Sr6Ag2Ga (space group Fmmm, no. 69); r²SCAN (remark: metallic, and in good metals electrons carry most of the heat); bulk over shear modulus: 1.55; longitudinal sound speed: 3.14 km/s; transverse sound speed: 1.85 km/s; mean sound speed: 2.05 km/s; Debye temperature: 182 K; minimum lattice thermal conductivity: 0.34 W/(m K)
RhGa3 (space group P42/mnm, no. 136); MACE-MPA-0 (a learned potential that was trained on PBE), at its own relaxed structure and not DFT's; energy of formation: -0.43 eV per atom [experiment: formation enthalpy = -179 kJ/mol (by direct synthesis calorimetry)]
CaY4Pt5 (space group P4/mmm, no. 123); r²SCAN; unscreened plasma energy of free electrons: 6.20 eV; least unscreened plasma energy over polarisations: 5.93 eV; lowest plasmon: 10.87 eV; plasmonic quality −ε1/ε2 at 633 nm: 0.50; sunlight absorbed by an opaque piece: 38 %; daylight through a 10 nm film: 41 %
Sr3Ir7Ga2 (space group R-3m); r²SCAN; mean Bader basin volume (Sr): 16.2 Å³; mean Bader basin volume (Ir): 20.9 Å³; mean Bader basin volume (Ga): 12.2 Å³
wurtzite-derived Zn2PN3, hole carriers; r²SCAN with spin–orbit coupling; Seebeck coefficient at 900 K (doping 1e+18 per cm³): 776 μV/K; Seebeck coefficient at 900 K (doping 1e+19 per cm³): 577 μV/K; Seebeck coefficient at 900 K (doping 1e+20 per cm³): 382 μV/K; Seebeck coefficient at 900 K (doping 1e+21 per cm³): 201 μV/K
PdAu5 (space group Cmmm, no. 65), at the lattice parameters of NiAu5; HSE; calculated band gap: 0.00 eV
PtNiAl2 (space group I-4m2, no. 119); r²SCAN; energy of formation: -0.81 eV per atom
Ca2Sr2SiGe (space group P-4m2, no. 115), under 1.5 GPa pressure; HSE; calculated band gap: 0.82 eV
Ta (110)–HfO2 (111) (baddeleyite structure) interface; r²SCAN+rVV10 (remark: this method failed a lab check: a work of adhesion's change between two substrates); work of separation: 2.28 J/m²; work of adhesion (at most twice the metal's surface energy): 2.28 J/m²; contact angle: 102 degrees
RbOCN (space group Pbcm), (100) surface; r²SCAN+rVV10; surface energy: 0.25 J/m²
olivine-type MgAl2S4, point defect Fe_Mg, defect formation energy minimized over growth conditions; r²SCAN with HSE06 band edges (remark: further charges may be stable); formation energy with Fermi level at valence band top (charge +3): -0.90 eV; formation energy with Fermi level at valence band top (charge +2): -1.15 eV; formation energy with Fermi level at valence band top (charge +1): -1.08 eV; formation energy with Fermi level at valence band top (charge 0): 0.26 eV; formation energy with Fermi level at valence band top (charge -1): 3.63 eV; formation energy with Fermi level at valence band top (charge -2): 8.05 eV
TlNpBr4 (space group C2/c, no. 15); r²SCAN+rVV10; electron mass within layers: 20 m_e; electron density of states mass: 13 m_e; effective density of conduction states at 300 K: 1.2e+21 per cm³; distance to the next conduction band of its spin: 0.00 eV; distance to the conduction bottom of the other spin: 0.76 eV; hole mass: 8.5 m_e
TiNb2Ge (space group Cmcm, no. 63); r²SCAN; bulk modulus: 156 GPa
Mo2Cr3B2 (space group C2/m, no. 12); r²SCAN; calculated band gap: 0.00 eV
Ba2ZrGeO6 (space group Fm-3m, no. 225); r²SCAN shifted to the HSE06 gap; onset of direct absorption at 10 per μm: 6.27 eV; direct absorption at 589 nm: 0.00 per μm; efficiency of an ideal solar cell 0.5 μm thick by direct absorption: 0.0 %
AgH3F4 (space group R-3c, no. 167); r²SCAN; electron density of states mass: 0.57 m_e; effective density of conduction states at 300 K: 1.1e+19 per cm³; distance to the next conduction band: 3.44 eV; hole mass: 5.7 m_e; hole density of states mass: 19 m_e; effective density of valence states at 300 K: 2.1e+21 per cm³
Ti2NbAl2 (space group Imm2, no. 44); r²SCAN; energy of formation: -0.35 eV per atom
Sr4Hf3O10 (space group I4/mmm, no. 139); GW (G0W0@r²SCAN); calculated band gap: 5.99 eV
Li2CdSiS4 (space group I-4, no. 82); HSE; calculated least direct gap: 4.49 eV; calculated band gap with spin-orbit coupling: 4.35 eV [experiment: Li2CdSiS4 (Pmn21): band gap = 3.76 eV; Li2CdSiS4 (orthorhombic, Pmn21): band gap = 3.76 eV]
MoP2 (space group Cmc21, no. 36); vdW-DF-cx; energy of formation: -0.60 eV per atom
CuRuBr6 (space group C2/m, no. 12); HSE; calculated least direct gap: 1.44 eV
ScHfN2 (space group R-3m, no. 166); r²SCAN; bulk modulus: 244 GPa
Ba2Pt3AgGa4 (space group P-4m2); r²SCAN; resistivity times mean free path along worst axis: 40.9 ×10⁻¹⁶ Ω m²
LaFeNi3Cu (space group P-6m2, no. 187); r²SCAN; net moment: 0.62 μB per atom